Calculated properties

With r²SCAN+rVV10 with HSE06 band edges, we obtain for P-3m1 Ge2As2Te5(0001) on Pm-3m BaSnO3(100) a valence offset (film less substrate) of 1.61 eV and a conduction offset (film less substrate) of -0.524 eV.
With HSE06 + SOC, we obtain for electrons in Cd2TeSe (R3m) a highest power factor over relaxation time (300 K) of 1.3 ×10¹⁰ W/(m K² s), a highest power factor over relaxation time (600 K) of 3.5 ×10¹⁰ W/(m K² s) and a highest power factor over relaxation time (900 K) of 6.3 ×10¹⁰ W/(m K² s).
With rVV10, we obtain for C22H18O2 (P-1, no. 2) (1 GPa) a lattice constant a of 7.955 Å, a lattice constant b of 9.235 Å, a density of 1.470 g/cm³, a mean distance to the nearest neighbour of 1.147 Å, a shortest distance from C to its first shell of neighbours of 1.085 Å and a longest distance from C to its first shell of neighbours of 1.520 Å. As measured, C22H18O2 (P-1) has a = 8.128, b = 9.465, c = 10.758 Å (single crystal, 100 K, single-crystal X-ray diffraction, on the paper's own axes).
With r²SCAN+U, we obtain for Ge1 Mn1 O6 Ti2 (R3, no. 146) (at a temperature of 300 K) a frequency below which heat is carried (50%) of 66 cm-1 and a frequency below which heat is carried (90%) of 264 cm-1.
Calculations on F8 Ge2 Mo1 (P-1, no. 2) with HSE06 yield a calculated band gap of 2.25 eV.
With HSE06 + SOC, we obtain for Si0.15625Ge0.84375/Si0.9375Ge0.0625 on Si0.90625Sn0.09375(001) an electron barrier from the first layer into the second of -0.563 eV, a hole barrier from the first layer into the second of 0.609 eV, a calculated first layer's gap of 0.781 eV and a calculated second layer's gap of 0.828 eV.
Calculations on F6 O8 Rb1 (P-1, no. 2) with r²SCAN+rVV10 shifted to the HSE06 gap yield an onset of direct absorption at 1 per μm of 3.74 eV, a calculated onset above band gap of 0.13 eV, an onset of direct absorption at 10 per μm of 4.21 eV, a direct absorption at 589 nm of 0.00 per μm and an efficiency of an ideal solar cell 0.5 μm thick by direct absorption of 0.5 %.
Calculations on AgCd32Be7Te40 (I-4) with r²SCAN+rVV10 yield a bulk modulus of 45 GPa.
Calculations on As1 Ge2 Mg2 P3 (C2, no. 5) with r²SCAN yield a volume of 22.7 Å³/atom.
With r²SCAN, we obtain for amorphous Ni63B37 (remark: a learned potential made the glass; this method failed its lab check) a total thermal conductivity (600 K) of 10.9 W/(m K).
Calculations on Hg1 Lu1 Sn2 (P4/nmm, no. 129) with HSE06 (remark: doubtful: it includes the strain energy of another functional's geometry) yield a formation energy of -0.37 eV/atom.
With r²SCAN+rVV10 shifted to the HSE06 gap, we obtain for C8H8Br2O6 (P2_1/c, no. 14) an onset of direct absorption at 1 per μm of 3.69 eV, a calculated onset above band gap of 0.04 eV, an onset of direct absorption at 10 per μm of 3.93 eV, a direct absorption at 589 nm of 0.00 per μm and an efficiency of an ideal solar cell 0.5 μm thick by direct absorption of 0.5 %.
With r²SCAN+rVV10, we obtain for C15H17N5S2 (P-1, no. 2) an electrons per atom (filled shells, S 3p) of 4.1 and a band centre from the valence band top (filled shells, S 3p) of -3.11 eV.
With r²SCAN, we obtain for Ca1 In1 Zn2 (Pmma, no. 51) a plasma frequency of 5.33 eV, a rms Fermi velocity of 8.34 ×10⁵ m/s, a resistivity times mean free path of 15.2 ×10⁻¹⁶ Ω m², a lowest plasma frequency of 4.91 eV, a highest plasma frequency of 5.62 eV and a resistivity times mean free path along best axis of 13.9 ×10⁻¹⁶ Ω m².
Calculations on Na4MnSn3S8 (R-3m) with r²SCAN yield a states at the Fermi level of 0.28 per eV per atom.
Calculations on B4 Cr3 Mo2 (P2_1/c, no. 14) with r²SCAN yield a states at the Fermi level of 0.58 per eV per atom.
With r²SCAN, we obtain for Ge1 La2 Pd2 Sb1 (P-6m2, no. 187) an interband ε2 (3 eV) of 9.9 and an interband ε2 (5 eV) of 7.4.
Calculations on Sr2CaAu4Sn3 (P-4m2) with r²SCAN yield a volume of 26.0 Å³/atom.
With r²SCAN, we obtain for MgO (magnesia) (Fm-3m, no. 225) a shear modulus of 135 GPa, a Young's modulus of 319 GPa, a Poisson ratio of 0.18, a density of 3.60 g/cm³, a hydrostatic bulk modulus of 167 GPa and a universal anisotropy index of 0.17. Experiment gives it a shear modulus of 131 GPa, a Young's modulus of 294.7 GPa (ceramic, 298 K, density 3.506 g/cm3), a Poisson's ratio of 0.18 (298 K), a density of 3.58 g/cm³ (Irtran 5) and a bulk modulus of 160.3 GPa (isothermal).
Calculations on Pd7ZnSb2 (I4/mmm) with r²SCAN yield a shear modulus of 40.7 GPa, a Young's modulus of 112 GPa, a Poisson ratio of 0.37, a density of 10.1 g/cm³, a hydrostatic bulk modulus of 144 GPa and a universal anisotropy index of 1.1.
With r²SCAN, we obtain for NiAs-type ScTe (P63/mmc) (wavelength: 633, thickness: 10) a least plasma energy over polarisations of 2.66 eV, a ratio of the second-greatest to the greatest of the three principal plasma energies of 0.68, a width of the clear window above the lowest plasmon of 0.00 eV, a reflectance at 633 nm of 25 %, a plasmonic quality −ε1/ε2 at 633 nm of 0.00 and a lightness L* of 53.
Calculations on Cs1 In1 Mo2 O8 (P-3m1, no. 164) (ε_[11-20] = +2.4%, uniaxial) with SCAN0 yield a calculated band gap of 6.84 eV.
With HSE06, we obtain for Ag11 F72 Tl1 V12 (C2/m, no. 12) a calculated band gap of 2.25 eV.
Calculations on B2 Cs1 H8 Rb1 (R-3m, no. 166) with r²SCAN shifted to the HSE06 gap yield a refractive index at long wavelengths of 1.51, an electronic permittivity of 2.29, a refractive index at 589 nm of 1.53, a birefringence at long wavelengths of 0.002, a birefringence at 589 nm of 0.002 and a Abbe number of 50.
With r²SCAN, we obtain for Mg4IrPtAl2 (P-6m2) (+2% biaxial strain in the (0001) plane) a density of states within about 0.2 eV of the Fermi level of 0.487 states/eV per atom and a mean in-plane stress, positive in tension of 4.096 GPa.
Calculations on Cl4 P1 Rb1 (C2/m, no. 12) with HSE06 yield a calculated least direct gap of 4.44 eV and a calculated band gap with spin-orbit coupling of 4.41 eV.
With r²SCAN, we obtain for Hf2 Os2 Pd1 Pt1 Sb4 Zr2 (R3m, no. 160) a volume of 21.3 Å³/atom.
Calculations on the (010) face of MnB (manganese monoboride) (Cmcm, no. 63) with r²SCAN yield a surface energy of 2.29 J/m2.
With r²SCAN + SOC, we obtain for holes in the valence band of Hf1 O7 Si2 Sn1 (C2, no. 5) a Seebeck coefficient at 900 K (doping 1e+18 per cm³) of 797 μV/K, a Seebeck coefficient at 900 K (doping 1e+19 per cm³) of 598 μV/K, a Seebeck coefficient at 900 K (doping 1e+20 per cm³) of 400 μV/K and a Seebeck coefficient at 900 K (doping 1e+21 per cm³) of 204 μV/K.
Calculations on a Fm-3m PbS(110)/R-3m RbErO2(10-14) junction with r²SCAN+rVV10 with HSE06 band edges (remark: 4f levels left out) yield a valence offset (film less substrate) of 1.91 eV.
Calculations on substitutional platinum on the palladium site (Pt_Pd) (next to 3 Ga, 4 Pd, 3 Sc and 1 Zr) in Ga2 Pd4 Sc1 Zr1 (P-6m2, no. 187) (1-in-16 replacement) with mBEEF yield a density of states within about 0.4 eV of the Fermi level of 0.532 states/eV per atom.
Calculations on the Ir1 P1 Si1(100) surface (Pmn2_1, no. 31) with r²SCAN yield a work function of 4.89 eV.